Simulation summary

At the r²SCAN level, HfCu2Ag [Fm-3m] shows a states at Fermi level with spin-orbit coupling of 0.54 per eV per atom.
At the r2SCAN+rVV10 level, I41md NbP(001) on Pnma PdSi(101) shows a shortest distance across of 2.45 Å.
At the HSE06 level, CsCu2NbSe4 [Ama2] shows a magnetic moment of 0.0 μB per atom.
According to r2SCAN+U, cobalt metastannate [R-3] has a distance to the next valence band of its spin of 0.00 eV.
At the r²SCAN level, NiRh2Pt6 [C2/m] shows a plasma frequency of 5.15 eV, a rms Fermi velocity of 3.70 ×10⁵ m/s, a resistivity times mean free path of 7.98 ×10⁻¹⁶ Ω m², a lowest plasma frequency of 3.19 eV, a highest plasma frequency of 6.47 eV and a resistivity times mean free path along best axis of 5.15 ×10⁻¹⁶ Ω m².
At the r2SCAN+rVV10 level, C16H16N2O5S [P21] shows a field gradient Vzz (S) of 5.24 ×10²¹ V/m², a field gradient's asymmetry (S) of 0.26, a quadrupole coupling size (S) of 8.79 MHz and a highest NQR line (S) of 4.45 MHz.
According to MACE-MPA-0 (machine-learned potential), MgTiNiCu [F-43m] has a lowest optical phonon at the zone centre (negative if imaginary) of 101.6 cm⁻¹.
At the r2SCAN+rVV10 level, Cs3Ba2UTe6 [C2/m] shows an energy above hull of 11 meV/atom, a cohesive energy of 3.82 eV/atom, a density of 5.17 g/cm³ and a formation energy with spin-orbit coupling of -1.507 eV/atom.
According to HSE06, beta-lutetium pyrosilicate (at 3 GPa) has a calculated band gap of 6.6 eV. In the lab, Lu2Si2O7 (C2/m) at ambient pressure shows an optical gap of 7.15 eV (10 K, exciton peak in synchrotron VUV luminescence excitation).
According to r2SCAN+rVV10, an isolated In solute atom in 1T'-molybdenum ditelluride (remark: it replaces Te) has a heat of solution at saturation of 1.37 eV and a change of volume of 2.5 Å³ per solute atom.
According to r2SCAN+rVV10 and r2SCAN, AsSeS [P21] (remark: signs depend on the cell's orientation) has a piezoelectric stress coefficient (e14) of -0.07 C/m², a piezoelectric stress coefficient (e16) of 0.06 C/m², a piezoelectric stress coefficient (e21) of -0.08 C/m², a piezoelectric stress coefficient (e22) of 0.08 C/m², a piezoelectric stress coefficient (e23) of 0.09 C/m² and a piezoelectric stress coefficient (e25) of -0.05 C/m².
According to r2SCAN+U, K2TiF5 [Pnma] has a highest phonon frequency of 634 cm-1, a highest longitudinal phonon frequency at gamma of 634 cm-1, a mean phonon frequency of 231 cm-1, a Debye temperature of the mean phonon frequency of 444 K, a widest phonon gap of 0 cm-1 and a zero point energy of 43.0 meV/atom.